Computed values

When cubic F6 Ir1 Tl3 in Fm-3m, no. 225 is calculated with GGA-PBEsol, the directional harmonic mean hole mass ⟨1/mh*⟩⁻¹ is 6.830 m_e.
When Cs2HfI6 in Fm-3m is calculated with HSE, the calculated minimum vertical band gap is 3.131 eV.
When rhombohedral BeB2 (beryllium diboride) in R-3m, no. 166 is calculated with GGA-PBE, the cell volume per atom is 6.8 Å³/atom.
Experiment gives TiAg (P4/mmm) a volume of 17.17 Å³/atom (diffraction). We ran GGA-PBEsol on TiAg in P-3m1 and found that its cell volume per atom is 16.7 Å³/atom.
We ran r2SCAN+rVV10 on monoclinic Ce2 H3 N3 in Pm, no. 6 and found that its cell volume per atom is 11.9 Å³/atom.
When Rh2VGa in Fm-3m is calculated with r²SCAN, the magnetic moment per atom is 0.00 μ_B/atom.
When tetragonal Ga3 Os1 in P42/mnm, no. 136 is calculated with GGA-PBE, the crystal density is 9.04 g/cm³, the ΔE vs. competing phases is -144 meV atom⁻¹ and the cohesive energy (E_coh) is 4.32 eV per atom.
We ran GGA-PBE on a neutral vacancy on the iron sublattice in tetragonal Fe1 Pt3 in P4/mmm, no. 123 (32-atom cell) and found that its near-Fermi-level density of states (DOS, window half-width ≈ 0.4 eV) is 0.956 states/eV per atom, its spin polarization around the Fermi energy is -2.33 %, its net μ_spin per cell is 4.348 Bohr magnetons and its max. atomic spin moment ms is 3.368 Bohr magnetons.
We ran PBE0@PBE on cubic rubidium sulfide (-0.8% biaxial strain in the (001) plane) and found that its calculated minimum vertical band gap is 4.227 eV.
We ran r2SCAN+rVV10 on monoclinic Cl1 Nb1 O4 in P21, no. 4 and found that its crystal density is 3.72 g/cm³, its ΔE vs. competing phases is 223 meV atom⁻¹ and its cohesive energy (E_coh) is 4.79 eV per atom.
When tetragonal K1 O6 Ta1 U1 in P4/nmm, no. 129 is calculated with r²SCAN, the ΔHf is -3.04 eV per atom.
When unstrained ReO3 (Pm-3m) is measured, the volume is 13.02 Å³/atom (diffraction). We ran SevenNet-0 (machine-learned potential) on cubic rhenium trioxide in Pm-3m, no. 221 (-2% biaxial strain in the (111) plane) and found that its cell volume per atom is 13.4 Å³/atom.
When Be2C (Fm-3m) at ambient pressure is measured, the volume is 6.77 Å³/atom (diffraction). We ran r²SCAN on antifluorite beryllium carbide (at 5 GPa) and found that its cell volume per atom is 6.6 Å³/atom.
We ran r2SCAN+rVV10, from the Fermi surface on Y2GeN2 in P4/nmm and found that its mean plasma energy ħω_p is 5.90 eV.
We ran r2SCAN+rVV10 on rhombohedral F1 N2 Si1 Ti1 in R3m, no. 160 and found that its crystal density is 3.79 g/cm³, its ΔE vs. competing phases is 235 meV atom⁻¹, its cohesive energy (E_coh) is 5.95 eV per atom and its density of states at the Fermi energy is 0.26 per eV per atom.
We ran HSE on monoclinic Ba1 Br4 Pb1 in P2/c, no. 13 and found that its calculated smallest direct gap is 4.31 eV.